The atomic electron affinity of chlorine is 3.61 eV.

Titanium has an atomic electron affinity of 0.076 eV.